First-principles data

* Cd5MgS5Se (P3m1): PBEsol lowest optical phonon frequency at Γ (imaginary shown as negative) 25.42 cm-1, lattice thermal conductivity (κxx + κyy + κzz)/3 at 300 K 8.817 W m⁻¹ K⁻¹, κL perpendicular to c at 300 K 9.927 W m⁻¹ K⁻¹, mean phonon thermal conductivity κph at 300 K, excluding phonon-isotope scattering 9.125 W m⁻¹ K⁻¹
* Nb-Mo compound NbMo2 (#63), under an applied pressure of 6 GPa: HSE06 lowest optical phonon frequency at Γ (imaginary shown as negative) 148.2 cm-1
* AgBaI5Br (#1): HSE06 lowest optical phonon frequency at Γ (imaginary shown as negative) 26.62 cm-1
* ordered In0.8Ga0.2As (#82): r2SCAN lowest optical phonon frequency at Γ (imaginary shown as negative) 64.88 cm-1, lattice thermal conductivity (κxx + κyy + κzz)/3 at 300 K 16.54 W m⁻¹ K⁻¹, κL perpendicular to c at 300 K 16.68 W m⁻¹ K⁻¹, lattice contribution to the c-axis thermal conductivity at 300 K 16.27 W m⁻¹ K⁻¹, mean phonon thermal conductivity κph at 300 K, excluding phonon-isotope scattering 16.57 W m⁻¹ K⁻¹
* HfSiCSn (#156), at the lattice parameters of GeSiCSn: r2SCAN lowest optical phonon frequency at Γ (imaginary shown as negative) 94.58 cm-1
* Li2BiSbSe4 (P2/m): r2SCAN lowest optical phonon frequency at Γ (imaginary shown as negative) -45.96 cm-1
* Sr2CN2F2 (#164): PET-MAD-S 1.6 (machine-learned potential) lowest optical phonon frequency at Γ (imaginary shown as negative) 71.01 cm-1
* Bi3S3O2 (#139), (001) biaxial strain, ε∥ = +2.4%, ε⊥ = 0: HSE06+D3(BJ) lowest optical phonon frequency at Γ (imaginary shown as negative) -67.98 cm-1
* Ag-Cu-Ga compound AgCuGa2 (#119): PBEsol lowest optical phonon frequency at Γ (imaginary shown as negative) 91.81 cm-1
* Mo2Ta2CN (#164): PET-MAD-S 1.6 (machine-learned potential) lowest optical phonon frequency at Γ (imaginary shown as negative) 40.76 cm-1
* BaCaAs2 (P-6m2), +2% uniaxial strain along [1-100]: LDA lowest optical phonon frequency at Γ (imaginary shown as negative) 92.48 cm-1
* L12 Rh3V, uniaxial [111] strain of +1.5%, laterally clamped: HSE06 lowest optical phonon frequency at Γ (imaginary shown as negative) 89.43 cm-1
* MoTaS3Te (#156), biaxially strained by -2% in the (0001) plane: rVV10 lowest optical phonon frequency at Γ (imaginary shown as negative) 24.57 cm-1
* AlBAs2 (#115), biaxially strained by -1.5% in the (001) plane: HSE06 lowest optical phonon frequency at Γ (imaginary shown as negative) 78.96 cm-1
* Ga2ZnO4 spinel: r²SCAN+D3(BJ)-ATM lowest optical phonon frequency at Γ (imaginary shown as negative) 133.9 cm-1, average high-frequency dielectric constant 3.835, static refractive index n(0) averaged over directions 1.958, extraordinary minus ordinary refractive index 0.000; vs observed: electronic permittivity = 3.78 (single crystal, infrared ellipsometry), refractive index = 1.948 (spinel, single crystal, at 600 nm, ellipsometry)
* Pd-Au-Al compound Pd2AuAl (#123): PET-OMAD-S (machine-learned potential) lowest optical phonon frequency at Γ (imaginary shown as negative) 92.88 cm-1
* ordered Si0.5Ge0.5 (#69), under an applied pressure of 3 GPa: r2SCAN lowest optical phonon frequency at Γ (imaginary shown as negative) 114.6 cm-1
* L12 InMg3: PBEsol lowest optical phonon frequency at Γ (imaginary shown as negative) 127.2 cm-1, electron-phonon coupling strength λ 0.372, mean free path of electrons at 300 K 15.82 nm
* K2NiF4-type ZnRb2F4 (#139): WC lowest optical phonon frequency at Γ (imaginary shown as negative) 75.32 cm-1
* Cu2CdSnS2Se2 (Fmm2): SevenNet-0 (machine-learned potential) lowest optical phonon frequency at Γ (imaginary shown as negative) 48.29 cm-1
* chalcopyrite ZnGeN2, biaxially strained by -0.5% in the (001) plane: PBEsol lowest optical phonon frequency at Γ (imaginary shown as negative) 165.4 cm-1
* Ni2B (nickel boride) (#140), biaxially strained by +1% in the (001) plane: r2SCAN lowest optical phonon frequency at Γ (imaginary shown as negative) 154.2 cm-1
* La2MgGeO6 (#148): PBEsol lowest optical phonon frequency at Γ (imaginary shown as negative) 23.71 cm-1
* VSeBr (#11): rVV10 lowest optical phonon frequency at Γ (imaginary shown as negative) 97.51 cm-1